crystal	space group	case	method	result	lab value
alpha-triphosphorus pentanitride	C2/c	-	DFT (r2SCAN)	frequency of the most intense IR-active phonon 1406 cm^-1; intensity of the strongest infrared line 1895 km/mol; sum of infrared (IR) band intensities 14210 km/mol; largest ωLO among the polar modes 1537 cm^-1	-
Sr3SSe2	Immm	-	PBEsol+D3(BJ)	hole eff. mass (directional harmonic avg.) 0.410 mₑ; polycrystalline shear modulus in the Voigt-Reuss-Hill approximation 33.60 GPa; Hill-averaged Young's modulus 83.29 GPa; ν (Hill average) 0.239; longitudinal sound speed in the polycrystalline material 4.664 km/s	-
rhombohedral Hf₂AsSe₂	R3̄m	-	r2SCAN+rVV10	N(EF) 0.28 per eV per atom	-
Li2MgPb	Fm-3m	holes	HSE06 + spin-orbit coupling	Seebeck coefficient S at T = 600 K and doping concentration 1e+18 cm⁻³ 3 uV/K; Seebeck coefficient S at T = 600 K and doping concentration 1e+19 cm⁻³ 3 uV/K; Seebeck coefficient S at T = 600 K and doping concentration 1e+20 cm⁻³ 3 uV/K; Seebeck coefficient S at T = 600 K and doping concentration 1e+21 cm⁻³ 3 uV/K	-
PaRh3H	Pm-3m	-	DFT (r2SCAN)	6d-projected local density of states at the Fermi level per eV per protactinium atom 0.14; 5f-projected local density of states at the Fermi level per eV per protactinium atom 0.21; 4d-projected local density of states at the Fermi level per eV per rhodium atom 0.99; 1s-projected local density of states at the Fermi level per eV per hydrogen atom 0.007	-
Ba2BiNbO6	C2/m	+1.6% uniaxial strain along [001]	DFT (r2SCAN)	volume 16 Å³ per atom	-
TbZn (110)/AlGa₃N₄ (010) [wurtzite (11-20)] stack	-	-	r2SCAN+rVV10	minimum interfacial distance 2.17 angstrom; interface dipole -0.74 eV	-
(Sc₀.₆₅In₀.₃₅)₂Si₂O₇	C2/m	chemically disordered alloy	hybrid DFT (HSE06)	calculated band gap 5.8 eV	-
cubic barium titanate	Pm3̄m	-	B3LYP	isotropic shear modulus 113 GPa; isotropic Young's modulus 278 GPa; ν (polycrystalline) 0.233; elastic stiffness constant C11 293 GPa; elastic stiffness constant C12 114 GPa; elastic stiffness constant C13 114 GPa	Young's modulus 120 GPa (cubic, ceramic, above Tc), C11 214 GPa (cubic), C12 140 GPa (cubic); BaTiO3 (P4mm): shear modulus 37 GPa (298 K); BaTiO3 (tetragonal, P4mm): Poisson's ratio 0.332 (293 K, polycrystal average from single-crystal data)
Cu₂ZnSnSe₄ (100)/orthorhombic BaTiO₃ (100) stack	-	-	r2SCAN+rVV10	work per unit area to separate the interface into two free surfaces 0.36 J/m2; minimum interfacial distance 2.81 angstrom; interface dipole -0.85 eV	-
MgGa2SiAs4	I-42m	-	DFT (r2SCAN)	shear modulus 39 GPa; E 99 GPa	-
wurtzite cadmium sulfide	-	-	r2SCAN, harmonic	r2SCAN frequency of the lowest optical mode at Γ (negative values denote imaginary frequencies) 42 cm^-1; largest vibrational wavenumber at the Brillouin-zone centre (r2SCAN, LO shift omitted) 295 cm^-1; lowest cell-doubling phonon frequency (r2SCAN, negative if imaginary) 35 cm^-1; largest imaginary phonon frequency (r2SCAN, given as negative, 0 if none) 0 cm^-1; maximum phonon wavenumber at the r2SCAN level 295 cm^-1; r²SCAN mean phonon frequency 172 cm^-1	CdS (F-43m): highest zone-centre phonon 246 cm⁻¹ (film, 4.1 nm, 100 K, in situ resonant Raman)